Experimentally, GaF3 (R-3c) has a volume of 11.77 Å³/atom (293 K, diffraction). PBE predicts that rhombohedral GaF₃ has a cell volume per atom of 12.5 Å^3/atom.

r2SCAN predicts that Ti2B2C in P-6m2 has a cell volume per atom of 9.5 Å^3/atom.

PBEsol predicts that AlGaSb₂ in #115 has a cell volume per atom of 28.8 Å^3/atom.

r2SCAN predicts that Bi2Si2O7 in P-1 has a cell volume per atom of 14.6 Å^3/atom.

r2SCAN gives SnYb₂S₄ in #65 a cell volume per atom of 24.4 Å^3/atom.

r²SCAN+U predicts that CoBiF₆ in #2 has a cell volume per atom of 14.6 Å^3/atom.

In the lab, PtI4 (Pbca) shows a volume of 34.80 Å³/atom (diffraction). rev-vdW-DF2 predicts that PtI4 in Cmmm has a cell volume per atom of 33.3 Å^3/atom.

As measured, GeTe (Fm-3m) has a volume of 27.27 Å³/atom (diffraction). PBEsol gives alpha-GeTe in R3m a cell volume per atom of 26.2 Å^3/atom.

HSE06+D3 gives InCa₂RbCl₆ in #11 a cell volume per atom of 27.7 Å^3/atom.

As measured, PdCl2 (Pnnm) has a volume of 23.33 Å³/atom (diffraction). PBE gives PdCl2 in P6/m a cell volume per atom of 37.1 Å^3/atom.

r²SCAN+U gives Fe₂RbCl₆ in #156 a cell volume per atom of 28.8 Å^3/atom.

r²SCAN+U predicts that LiNiO2 in C2/m has a cell volume per atom of 8.2 Å^3/atom.

PBEsol predicts that γ-AlTi (-0.8% uniaxial strain along [110]) has a cell volume per atom of 15.7 Å^3/atom.

r2SCAN predicts that CsBiS₂O₈ in #147 has a cell volume per atom of 17.4 Å^3/atom.

r²SCAN+rVV10 predicts that AlY₃C₃ in #51 has a cell volume per atom of 17.8 Å^3/atom.

PBE gives InB3P4 in P-43m a cell volume per atom of 15.0 Å^3/atom.

r2SCAN predicts that Cu₂HfSi₂ in #71 has a cell volume per atom of 14.1 Å^3/atom.

r²SCAN+U gives V₂KBr₆ in #146 a cell volume per atom of 29.3 Å^3/atom.

r2SCAN predicts that NdTiNbO6 in P212121 has a cell volume per atom of 12.3 Å^3/atom.

r²SCAN+rVV10 predicts that ZnC₄O₄ in #82 has a cell volume per atom of 11.0 Å^3/atom.

When YRbS2 (R-3m) is measured, the volume is 26.95 Å³/atom (302 K, diffraction). r²SCAN+rVV10 predicts that YRbS₂ in #166 has a cell volume per atom of 27.0 Å^3/atom.

LDA gives WSi₃C₄ in #156 a cell volume per atom of 10.7 Å^3/atom.

PBE predicts that MoTa₂ in #69 has a cell volume per atom of 17.4 Å^3/atom.

Experiment gives Cu2O (Pn-3m) at ambient pressure a volume of 12.97 Å³/atom (diffraction). rigid-ion Morse (force field) gives Cu₂O in #224 (at 16 GPa) a cell volume per atom of 11.7 Å^3/atom.

PBE gives BaKSiP₂ in #69 a cell volume per atom of 29.6 Å^3/atom.

r²SCAN+U predicts that MoLiF₄ in #109 has a cell volume per atom of 12.1 Å^3/atom.

r²SCAN+rVV10 gives ZrLaN₂ in #166 a cell volume per atom of 14.5 Å^3/atom.

Stillinger-Weber (force field) gives Cd2ZnS2Se in I-4m2 a cell volume per atom of 23.9 Å^3/atom.

r²SCAN+rVV10 predicts that CuBaSb in #194 has a cell volume per atom of 28.7 Å^3/atom.

r2SCAN gives LaCaH₄F in #160 a cell volume per atom of 12.4 Å^3/atom.

Measurements on BaHI (P4/nmm) find a volume of 30.56 Å³/atom (diffraction). PET-OMAD-S (machine-learned potential) predicts that BaHI in #129 has a cell volume per atom of 27.6 Å^3/atom.

r2SCAN predicts that L12 Au₃Ag has a cell volume per atom of 17.4 Å^3/atom.